Calculated properties

According to r²SCAN, Pd6SbSiSr2 (C2/m) has a field gradient Vzz (Sr) of 2.02 ×10²¹ V/m², a field gradient's asymmetry (Sr) of 0.11, a quadrupole coupling size (Sr) of 14.9 MHz, a highest NQR line (Sr) of 2.48 MHz, a field gradient Vzz (Si) of -4.93 ×10²¹ V/m² and a field gradient's asymmetry (Si) of 0.31.
At the r2SCAN+rVV10 level, SbSe4Tl5 (C2/m) shows an electrons per atom (filled shells, Tl 6s) of 1.7, a band centre from the valence band top (filled shells, Tl 6s) of -5.24 eV, an electrons per atom (filled shells, Tl 6p) of 1.2, an electrons per atom (filled shells, Sb 5s) of 1.9, a band centre from the valence band top (filled shells, Sb 5s) of -8.20 eV and an electrons per atom (filled shells, Sb 5p) of 2.4.
According to r2SCAN+U, F5Fr2Ni (P4/mmm) has a distance to the next valence band of its spin of 0.35 eV.
According to r²SCAN, Au4BaIn4 (P42/nmc) has a states at the Fermi level of 0.43 per eV per atom.
At the r2SCAN+rVV10 level, ML MoSe2 supported on Ag(100) shows a unrelaxed work of separation of 0.789 J/m², a spacing of 2.71 Å and a work function of the contact of 4.36 eV.
According to r²SCAN, Cu6LaPd6 (Immm) has a plasma frequency of 3.94 eV, a rms Fermi velocity of 5.64 ×10⁵ m/s, a resistivity times mean free path of 19.0 ×10⁻¹⁶ Ω m², a lowest plasma frequency of 3.57 eV, a highest plasma frequency of 4.37 eV and a resistivity times mean free path along best axis of 15.3 ×10⁻¹⁶ Ω m².
According to r²SCAN, B4Be2Zr3 (C2/m) has a colour CIELAB (L*) of 68, a colour CIELAB (a*) of -1, a colour CIELAB (b*) of -1 and a colour CIELAB (C*) of 1.
At the HSE06 with spin–orbit coupling level, BaGe2P2 (P42mc) shows a undoped conductivity over relaxation time (600 K) of 2.5e-05 ×10¹⁸ per Ω m s and a undoped conductivity over relaxation time (900 K) of 0.0027 ×10¹⁸ per Ω m s.
According to r²SCAN, Hf12In3Bi (P4/mmm) has a states at the Fermi level of 0.62 per eV per atom.
At the r2SCAN+rVV10 shifted to the HSE06 gap level, Ga2Te2S (Cc) shows a refractive index at 589 nm (nearly perpendicular to the bc plane) of 3.00, a refractive index at 589 nm (along b) of 3.08 and a refractive index at 589 nm (at 3° from c) of 3.14.
According to r²SCAN, AlRuSc (Cmcm) has a bulk modulus of 140 GPa.
At the HSE06 level, ClI2Sc (C2/m) shows a computed band gap of 3.07 eV.
At the r²SCAN level, v_{Se}^{0} in chalcopyrite copper aluminum selenide (I-42d) (Se-rich) shows a formation energy of 3.45 eV.
At the r²SCAN level, rubidium dysprosium double sulfate (Pnna) (at 600 K) shows a median speed (heat carriers along the worst direction) of 1.3 km/s and a median lifetime (heat carriers along the worst direction) of 4.6 ps.
According to r²SCAN, FeAu (P4/mmm) has a rms displacement along one axis at 0 K (Fe) of 0.046 Å and a rms displacement along one axis at 0 K (Au) of 0.033 Å.
At the r²SCAN level, AgBiLi2 (F-43m) shows an interband ε2 (3 eV) of 15 and an interband ε2 (5 eV) of 6.0.
At the r2SCAN+U shifted to the HSE06 gap level, BaDy2NiO5 (Immm) shows a refractive index at 589 nm (along a) of 2.06, a refractive index at 589 nm (along b) of 2.05 and a refractive index at 589 nm (along c) of 2.08.
According to Boltzmann equation in r2SCAN, with Ni's mass set to 28, half-Heusler LuNiSb (F-43m) (temperature: 300, mass of: Ni, mass: 28.0) has a share of the lattice thermal conductivity that is tunnelling between modes at 300 K by the Boltzmann equation in r2SCAN, with one element's mass changed of 0.24 %, a share of the heat-carrying phonons' scattering that is by four-phonon collisions at 300 K by the Boltzmann equation in r2SCAN, with one element's mass changed of 6.4 %, a free path beyond which half of the heat is carried at 300 K by the Boltzmann equation in r2SCAN, with one element's mass changed of 108.9 nm, a lattice thermal conductivity along a at 300 K by the Boltzmann equation in r2SCAN, with one element's mass changed of 18.91 W/(m K), a lattice thermal conductivity along b at 300 K by the Boltzmann equation in r2SCAN, with one element's mass changed of 18.91 W/(m K) and a lattice thermal conductivity along c at 300 K by the Boltzmann equation in r2SCAN, with one element's mass changed of 18.91 W/(m K).
According to r2SCAN+rVV10, MgTe2Zn (Cm) has a mean on site force constant (Mg) of 87 N/m, a mean on site force constant (Zn) of 78 N/m and a mean on site force constant (Te) of 107 N/m.
According to PBEsol, Ba3C4Co (C2/m) (remark: without LO-TO splitting) has a highest zone-center phonon frequency of 1635 cm⁻¹.
At the r²SCAN level, Ti2Mn2Fe2GeSi (P-4m2) shows a magnetisation of 1.01 T and a spin polarisation at Fermi level of -25 %.
At the r2SCAN+rVV10 level, BaMgS2 (P4/nmm) shows a mean Bader charge (Ba) of 1.51 e, a mean Bader charge (Mg) of 1.68 e and a mean Bader charge (S) of -1.59 e.
According to M08-SO, distrontium stannate (P21/c) has a computed smallest direct gap of 6.697 eV. In the lab, Sr2SnO4 (Cmce) shows an optical gap of 4.6 eV (roughly, at an unstated temperature, by optical absorption).
At the r2SCAN+rVV10 level, R-3m PdCoO2(01-12) on P6/mmm LaZn5(10-10) shows a work of separation of 2.56 J/m², a shortest distance across of 2.18 Å and a contact potential of 1.93 eV.
At the r²SCAN level, AlF8Li5 (P4332) shows a volume of 9.5 Å³ per atom.
At the r²SCAN level, brannerite O6PuTi2 shows a net magnetic moment of 0.44 μB per atom.
At the r2SCAN+rVV10 level, SrPtSb2 (Cmcm) shows a mean interband ε2 from 800 to 2500 nm of 27.
According to r²SCAN, a Fe3Ge4Ni(21-31) slab (R3) has a surface energy of 1.16 J/m².
At the DD-RSH-CAM level, v_{O} in Al2O7Si2 (C2/c) (site 8f at 0.21 0.42 0.11) (remark: further charges may be stable) shows a transition level above valence band (+2/0) of 5.45 eV and a transition level below conduction band (+2/0) of 4.25 eV.
At the r2SCAN+U shifted to the HSE06 gap level, Fe4Mn3O24V6 (P-1) shows a refractive index at 589 nm (at 31° from c) of 2.29, a refractive index at 589 nm (at 15° from a) of 2.35 and a refractive index at 589 nm (nearly perpendicular to the ac plane) of 2.40.
According to HSE06, Nd on In's site in Cu2InAlTe4 (I-4) (remark: 4f levels left out) has a transition level above valence band (0/-2) of 1.54 eV and a transition level below conduction band (0/-2) of 0.01 eV.
According to r²SCAN, N8NpSr3Th3 (R-3m) has a hole mass (along c) of 33 m_e.